With r²SCAN, we obtain for ordered LaSn2.5Ge0.5 (space group I4mm) a C_abs/V of a small sphere in water (400–700 nm) of 12 μm²/μm³ and a C_abs/V of a small sphere in water (700–1350 nm) of 3.3 μm²/μm³.
With r²SCAN, we obtain for FeCr2GeN (space group Pmm2) a magnetization M of 0.00 μB per atom.
Calculations on Nb2ZnC (space group P63/mmc) (+1% biaxial strain in the (10-10) plane) with r²SCAN yield a frequency of the lowest Γ-point optical mode (negative values denote imaginary frequencies) of 66.16 1/cm.
With r²SCAN+U, we obtain for Y2Mn2O7 (space group Fd-3m) a maximum magnetic moment on an individual atom of 2.71 μB, a saturation magnetic polarisation Js of 0.57 T and a magnetic energy difference ΔE = E_other − EFM (lowest-energy other order) of 5 meV per magnetic atom. Experiment gives it a saturation moment per atom of 0.4818 μB (powder, 5 K, magnetization versus field).
With r²SCAN, we obtain for Nb2V4C3P3 (space group C2/c) an ε″ (interband, 0.5 eV) of 52, an ε″ (interband, 0.75 eV) of 43, an ε″ (interband, 1 eV) of 37, an ε″ (interband, 1.25 eV) of 29, an ε″ (interband, 1.5 eV) of 27 and an ε″ (interband, 2 eV) of 20.
Calculations on PdK2F4 (space group C2/m) with r²SCAN yield a clamped-ion dielectric permittivity ε(∞) of 2.29, an ionic dielectric constant ε_ion of 2.47, an optical index n of 1.51, a birefringence magnitude of 0.099, a sub-bandgap reflectance of 0.042 and an electronic polarizability of 8.62 Å³ per formula unit.
Calculations on CuKTe (space group P63/mmc) with PBEsol0 yield a theoretical electronic band gap of 2.07 eV.
With rVV10, we obtain for C2H8FNOGe (space group P-1) (at 4.5 GPa) an atomic volume of 7.7 Å^3/atom.
Calculations on Zr4CrCN4 (space group Imm2) with MACE-MPA-0 (machine-learned potential) yield an incompressibility of 229 GPa.
With r²SCAN+rVV10, we obtain for C18H18N2O6 (space group P-1) an effective mass of electrons at an angle of 3° to the crystallographic a axis of 1.0 m_0 and an electron effective mass at 5° from the normal to the ac plane of 9.6 m_0.
Calculations on a neutral Ga-on-Na antisite (12-fold site) in Na5GaGe2 (space group P21/m) (32-atom cell, from the pure elements) with r²SCAN yield an energy of formation of 1.01 eV.
With r²SCAN, we obtain for WV2O8 (space group Cm) an n-type DOS effective mass of 2.4 m_0, a CB effective density of states at room temperature of 9.2e+19 cm^-3, an energy separation between the two lowest conduction bands of 0.89 eV, a hole mass of 2.5 m_0, a mh* (DOS) of 4.0 m_0 and an effective density of states at the valence band edge at room temperature of 2e+20 cm^-3.
Calculations on RhMoTi3 (space group Cmcm) with r²SCAN yield a mean Bader effective charge QB of Ti of 1.04 e, a mean Bader effective charge QB of Mo of -1.16 e and a mean Bader effective charge QB of Rh of -1.96 e.
With PBE, we obtain for skutterudite CoAs3 (space group Im-3) an isotropic shear modulus of 84.4 GPa, an isotropic modulus of elasticity E of 203 GPa, an isotropic transverse contraction ratio of 0.204, an elastic constant C11 of 243 GPa, an elastic constant C12 of 50.0 GPa and an elastic constant C13 of 50.0 GPa.
Calculations on Mg3N2 (space group P-3m1) (under biaxial strain of +3% in the (11-20) plane) with r²SCAN yield an atomic volume of 11.9 Å^3/atom.
Calculations on ordered Y2Hf1.5Zr1.5O9 (space group Cm) with r²SCAN yield a theoretical electronic band gap of 3.43 eV.